Simulation summary

Q: What does HSE06 + spin-orbit coupling give for the interface of Sn0.03125Ge0.96875 with Ge0.28125Si0.71875, pseudomorphic on Si0.75Ge0.25(001)?
A: The conduction band offset Ec(second layer) − Ec(first layer) is -0.301 eV, the valence band offset Ev(first layer) − Ev(second layer) is 0.824 eV, the theoretical band gap of the first layer is 0.493 eV and the theoretical band gap of the second layer is 1.02 eV.

Q: What does r²SCAN give for SrPd4Al8 [I4/mmm]?
A: The absorptive part of the interband relative permittivity at 3 eV is 16 and the absorptive part of the interband relative permittivity at 5 eV is 6.4.

Task: estimate the r2SCAN+D3 result for CsCl-type HfCo.
Answer: heat of formation -0.42 eV per atom
In the lab, HfCo (Pm-3m) shows a formation enthalpy of -85.7 kJ/mol (by direct synthesis calorimetry).

Q: What does r²SCAN give for HfGe [P63/mmc]?
A: The DOS at EF with SOC is 0.09 per eV per atom.

Q: What does r2SCAN+U give for In3PuCl6 [P21/c]?
A: The local magnetic moment on Pu is 4.72 Bohr magnetons.

Task: estimate the r²SCAN result for ordered Sr0.5Ca0.5CO3 [Pmc21].
Answer: volume per atom 12.3 A^3/atom
In experiments on it, the volume is 12.24 Å³/atom (diffraction).

Task: estimate the r²SCAN result for Cr4ReB3 [I4/mcm].
Answer: modulus of elasticity in tension 394 GPa

Q: What does r²SCAN give for SrMnCoP2 [I-4m2]?
A: The mean Mn spin magnetic moment including the spin polarization it induces is 3.21 Bohr magnetons and the mean Co spin magnetic moment including the spin polarization it induces is 1.29 Bohr magnetons.

Task: estimate the r²SCAN result for Sc2CoIr3Si4 [P-4m2].
Answer: theoretical fundamental gap including spin–orbit effects 0.00 eV

Task: estimate the PBEsol+D3(BJ) result for CsH2I [Pmmn].
Answer: theoretical Eg 4.09 eV

Q: What does r²SCAN give for CsTlRuCl6 [F-43m]?
A: The magnetization M is 0.22 Bohr magnetons per atom.

Task: estimate the r²SCAN result for ordered In0.25Ga0.5Al0.25Sb [R3m].
Answer: mass per unit volume 5.217 g/cm³, average nearest-neighbour interatomic distance 2.680 Å, unit cell dimension a 4.419 Å, unit-cell parameter c 43.38 Å and average distance from the Sb site to its 4 nearest neighbors 2.709 Å

Task: estimate the r2SCAN, of the electrons alone, at long wavelengths result for Ca2ZnGe2O7 [P-421m].
Answer: birefringence δ 0.007 and RI 1.768

Q: What does r²SCAN give for TiNbNiAu [P4mm]?
A: The average atomic basin volume of titanium from Bader analysis is 10.6 Å^3, the average atomic basin volume of niobium from Bader analysis is 16.9 Å^3, the average atomic basin volume of nickel from Bader analysis is 13.6 Å^3 and the average atomic basin volume of gold from Bader analysis is 20.9 Å^3.

Task: estimate the r²SCAN result for BaRuZnP [P4/nmm].
Answer: absorptive part of the interband relative permittivity at 3 eV 11 and absorptive part of the interband relative permittivity at 5 eV 5.2

Q: What does DD-r2SCANH give for ZnAl2SnSb4 [I-42m]?
A: The theoretical Eg is 0.92 eV.

Q: What does AMSET without the carriers' screening of phonons (r2SCAN's bands fitted to HSE06's, with spin-orbit coupling) give for Cu2MgSiSe4 [I-42m]?
A: The μp at 600 K from AMSET is 18 cm²/Vs, the AMSET power factor S²σ at optimal hole doping at 600 K is 18.2 μW/(cm K²), the Seebeck coefficient calculated with AMSET at 600 K and a hole concentration of 10¹⁹ cm⁻³ is 439 μV/K, the p-type zT_max at 600 K for an assumed κ_lat is 0.59, the μh (AMSET, 600 K, second-best axis) is 19 cm²/Vs and the polar optical phonon scattering rate of holes in the pure crystal at 600 K is 96.8 per ps.

Task: estimate the GAM result for YCoH6 [R-3m].
Answer: lowest zone-center optical phonon frequency (negative if imaginary) 23.80 1/cm, mean electronic dielectric constant ε∞ 8.623, mean long-wavelength refractive index 2.937 and birefringence (ne − no) 0.181

Task: estimate the r2SCAN with HSE06 band edges result for Bi on Mo's site in Bi14Mo5O36 [C2] (site 4c at 0.16 0.52 0.9, in the growth that favours it most).
Answer: defect formation enthalpy with the Fermi energy at midgap 1.58 eV

Task: estimate the r²SCAN result for Sr2Cu6P5 [I4/mmm].
Answer: bulk resistivity at room temperature 37.0 μΩ·cm

Q: What does r²SCAN give for CaLa2Sb2 [P4/mbm]?
A: The volume per atom is 32.6 A^3/atom.

Task: estimate the r2SCAN+rVV10 result for C11H12N2OS [P-1].
Answer: elastic modulus c24 -0.2 GPa, elastic modulus c25 -2.3 GPa, elastic modulus c26 0.3 GPa, elastic modulus c34 -1.5 GPa, elastic modulus c35 8.4 GPa and elastic modulus c36 0.8 GPa

Q: What does r²SCAN give for K2ScCrS4 [P2/m]?
A: The conduction-band effective mass is 1.30 m_0.

Q: What does r²SCAN give for V3MoS6 [P6322]?
A: The B0 is 92 GPa.

Q: What does r2SCAN+rVV10 give for NbOBr2 [C2]?
A: The E above hull is 0.0 meV/atom, the atomisation energy per atom is 4.92 eV per atom and the mass per unit volume is 4.89 g/cm³.

Q: What does r²SCAN give for BaY2Ge3O10 [P21/m] (temp. 600 K)?
A: The frequency below which phonons contribute 50% of κL in 100 nm grains is 57 1/cm and the frequency below which phonons contribute 90% of κL in 100 nm grains is 264 1/cm.

Q: What does HSE give for Zr2VC2N [P-3m1]?
A: The mean density of states in a window of roughly ±0.2 eV centred on EF is 0.165 states/eV per atom.

Q: What does r2SCAN+rVV10 with HSE06 band edges give for Fm-3m Co(100) on F-43m AlP(100) (remark: this method failed a lab check: a barrier's change between two metals on one substrate)?
A: The electron Schottky barrier is 1.31 eV and the hole Schottky barrier is 0.955 eV.

Task: estimate the r2SCAN+rVV10 result for rock-salt CaO [Fm-3m].
Answer: volume per atom 13.7 A^3/atom
In the lab, it shows a volume of 13.92 Å³/atom (298 K, diffraction).

Task: estimate the r2SCAN+rVV10 result for Cu2MnHfS4 [I-42m] (-1% isotropic strain within the (010) plane).
Answer: magnetization M 0.00 Bohr magnetons per atom

Task: estimate the r2SCAN+rVV10 result for GaCl2F [Pnna].
Answer: conduction-band effective mass 0.58 m_0

Task: estimate the r²SCAN result for V3W [Immm].
Answer: shear modulus 48.9 GPa, modulus of elasticity in tension 137 GPa, lateral contraction ratio ν 0.40, mass per unit volume 10 g/cm³, bulk modulus under hydrostatic loading 222 GPa and universal anisotropic index 1.1